Simulation summary

TaOsC in P4/nmm, #129 | r²SCAN | calculated energy gap 0.0 eV
MgZrPt₂Sb₂ in I4̄2d, #122 | r²SCAN | energy above hull (E_hull) 0.0 meV/atom | cohesive energy E_c 4.98 eV/atom | density ρ 9.71 g/cm^3 | spin-orbit-corrected formation energy per atom -0.984 eV/atom
RbReO₄ in I4₁/a, #88 | r2SCAN+rVV10 | bulk modulus B_0 27 GPa [measured: bulk modulus = 19.5 GPa (synchrotron powder XRD in a diamond-anvil cell)]
TlNdMgCl₆ in P3̄1c, #163 | r2SCAN+rVV10 | hole effective mass m_h* in the (001) plane 1.1 mₑ | hole effective mass along [001] 0.80 mₑ
Y₃Rh₂PdIn₃ in P6̄2m, #189 | PET-OMAD-S (machine-learned potential) | elastic constant C44 46.80 GPa | Poisson's ratio (Hill) 0.361 | isotropic aggregate V_P 4.107 km s⁻¹ | polycrystalline shear wave velocity 1.913 km s⁻¹ | Debye temperature from elastic constants 233.6 K
SrGaH₅ in Pnma, #62 | r²SCAN | heat of formation -0.3 eV/atom
ScAgGa₂ in P4/mmm, #123 | HSE | min. optical phonon freq. at Γ (imag. as negative) 100.3 cm⁻¹
NaBa₃TaO₆ in R3̄c, #167 | r²SCAN | volume per atom 17 Å3/atom
BaIrO₅ in P1̄, #2, nickel on the iridium site, 1 out of 4 | HSE (remark: doubtful: it includes the strain energy of another functional's geometry) | substitution energy E_sub 1.8 eV
NaAgCl₂ in R3̄m, #166 | r2SCAN shifted to the HSE06 gap | refractive index in the long-wavelength limit 1.79 | electronic dielectric constant 3.21 | RI at 589 nm 1.82 | optical birefringence (λ → ∞) 0.008 | Δn(589 nm) 0.009 | Abbe's number 39
cinnabar-type HgTe, interstitial hydrogen atom, Δμ at the growth limit of lowest defect ΔH_f | r2SCAN+rVV10 with HSE06 band edges | energy of formation for net charge +1 with the electron chemical potential at the VBM 0.99 eV | energy of formation for net charge -1 with the electron chemical potential at the VBM 2.61 eV
HfPt₂S₆ in R3̄, #148, two-dimensional crystal, number of layers: 1 | r2SCAN+D3(BJ)-ATM | cleaving energy 0.3 J/m2